DFT results

Q: What does HSE06 hybrid DFT give for O vacancy in Sr3SiO in Pnma (remark: further charges may be stable)?
A: The transition level above valence band (+1/0) is 0.40 eV and the transition level below conduction band (+1/0) is 0.30 eV.

Q: What does r2SCAN meta-GGA give for intermetallic Nb2Au3 in #139?
A: The states at the Fermi level per eV per atom of its element (Nb 4d) is 1.10 and the states at the Fermi level per eV per atom of its element (Au 5d) is 0.15.

Task: estimate the r2SCAN meta-GGA result for the titanium tungsten boride TiWB4 in #71.
Answer: elastic constant (C11) 668 GPa, elastic constant (C12) 120 GPa, elastic constant (C13) 176 GPa, elastic constant (C22) 669 GPa, elastic constant (C23) 186 GPa and elastic constant (C33) 470 GPa

Task: estimate the DD-RSH-CAM result for a substitutional Si impurity at the Ga site (SiGa) in ordered In0.5Ga0.5N in #26 (remark: further charges may be stable).
Answer: transition level above valence band (+1/0) 1.71 eV and transition level below conduction band (+1/0) 0.01 eV

Task: estimate the r2SCAN meta-GGA result for intermetallic ScIn2Ga in #123.
Answer: bulk modulus 70 GPa

Q: What does HSE06 hybrid DFT give for a neutral vacancy on the Se sublattice (VSe) (4-fold site) in lanthanum sesquiselenide (La2Se3) in #11 (in the selenium-rich limit, using a cell of 30 atoms) (remark: doubtful: it includes the strain energy of another functional's geometry)?
A: The formation energy is 3.37 eV.

Task: estimate the DFT (PBEsol) result for delafossite PdCoO2.
Answer: lowest optical phonon at the zone centre (negative if imaginary) 161.2 cm⁻¹, resistivity from phonons at 300 K (in the basal plane) 2.985 μΩ cm, resistivity from phonons at 300 K (along c) 447.6 μΩ cm, electron-phonon coupling constant λ 0.053 and electrons' mean free path at 300 K 48.15 nm
Experiment gives it a resistivity of 3.65 μΩ cm (in the basal plane, 300 K, four top contacts) and a resistivity of 1070 μΩ cm (single crystal, along c, 300 K).

Task: estimate the r2SCAN meta-GGA result for RhGa5 in I4/mcm.
Answer: elastic constant (C11) 138 GPa, elastic constant (C12) 45.1 GPa, elastic constant (C13) 80.6 GPa, elastic constant (C33) 232 GPa, elastic constant (C44) 18.5 GPa and elastic constant (C66) 41.6 GPa

Task: estimate the r2SCAN meta-GGA result for intermetallic Ba2Ga3Sn in #25.
Answer: reflectance (450 nm) 42 %, reflectance (550 nm) 39 %, reflectance (633 nm) 49 % and reflectance (650 nm) 50 %

Q: What does r2SCAN+rVV10 give for C3H12GaP in #11?
A: The hole mass (along c) is 0.65 m_e, the hole mass (normal to the bc plane) is 8.2 m_e and the hole mass (along b) is 16 m_e.

Task: estimate the r2SCAN+U+rVV10 result for Rb3CrCl7 in P4/mbm.
Answer: calculated band gap 0.00 eV

Task: estimate the r2SCAN meta-GGA result for MoPt14Zn in P4/mmm.
Answer: volume 15.1 Å³ per atom

Task: estimate the r2SCAN+rVV10 result for ZrWS2Te2 in #156 (external pressure of 2 GPa).
Answer: volume 22.8 Å³ per atom

Task: estimate the r2SCAN meta-GGA result for HgMn(SeCN)4 in #82.
Answer: formation energy 0.14 eV per atom

Task: estimate the r2SCAN+rVV10 result for Zn3Mo2O9(001) on YTaO4(010).
Answer: work of separation 1.11 J/m², shortest distance across 2.22 Å and interface dipole -0.494 eV

Task: estimate the r2SCAN+rVV10 result for β-W(100) on monoclinic HfZrO4(001) [ferroelectric hafnia (100)].
Answer: shortest distance across 1.99 Å and interface dipole 0.94 eV